Calculated properties

[r²SCAN+rVV10 with HSE06 band edges] P4/mmm Sr2Nb5O9(001) on Pbcn AlTaO4(010) (remark: this method failed a lab check: a barrier's change between two metals on one substrate): n-type SBH = 0.253 eV, p-type SBH = 4.73 eV
[SevenNet-0 (machine-learned potential)] SnGe2 (space group C2221): θD from elastic constants = 130.5 K
[DFT-HSE06] Nb4N5 (space group I4/m, tetragonal), uniaxially strained by +1.5% along [100]: V/N = 11 Å3/atom [lab value: unstrained Nb4N5 (I4/m): volume 11.28 Å³/atom (diffraction)]
[DFT-r2SCAN] Pd2NiAu (space group R-3m, rhombohedral), (11-20) slab, thickness t = 6.9 Å: net spin moment = 0.4 μ_B/atom
[r²SCAN+U] LiNi3O4 (space group C2/m, monoclinic): incompressibility = 179 GPa
[DFT-r2SCAN] Mg2Cu (space group Fddd, orthorhombic), spin-orbit: if heavy: r2SCAN electron-phonon resistivity at 300 K in the lowest-resistivity direction, including any SOC correction = 5.25 μΩ·cm, ratio of worst-direction to best-direction resistivity in r2SCAN, after any SOC correction = 1.41, phonon contribution to the resistivity at 77 K from Ziman's formula with the r2SCAN functional and any spin-orbit coupling (SOC) correction = 0.90 μΩ·cm, (1/ρ)(dρ/dT) of the phonon-limited resistivity at 300 K in r2SCAN with any SOC correction = 0.370 % per K, Drude relaxation time at 300 K (r2SCAN, with any spin-orbit correction) = 23.4 fs, plasma energy ħω_p calculated with r2SCAN, including any SOC shift = 5.76 eV
[DFT-r2SCAN] WMo2 (space group P4/mmm), on the lattice of TaMo2: D(E) averaged from about 0.2 eV below to about 0.2 eV above EF = 0.497 states/eV per atom, isotropically averaged Drude plasma energy = 7.361 eV, intraband plasma frequency ωp (E ∥ ab) = 7.380 eV, intraband plasma energy for polarisation parallel to the c axis = 7.324 eV, direction-averaged ρλ = 7.520 10⁻¹⁶ Ω m², bulk resistivity × MFP, basal plane = 7.558 10⁻¹⁶ Ω m²
[DFT-r2SCAN] K2NaScF6 (space group I4/m, tetragonal): hole effective mass in the ab plane = 9.7 m_0, hole effective mass along the c axis = 4.8 m_0
[r²SCAN+rVV10] Tl2CeSb2S6 (space group C2/m): density = 5.33 g/cc
[DFT-r2SCAN] Y6C2Se2S (space group C2/m, monoclinic): mean energy of the filled sulfur 3p states measured from the Fermi level = -5.22 eV
[PBE0] lorandite (TlAsS2): E_f = -0.3 eV/atom
[r²SCAN+U] K2TlPuF6 (space group P21/c, monoclinic): formation energy relative to the convex hull = 66 meV/atom, density = 5.24 g/cc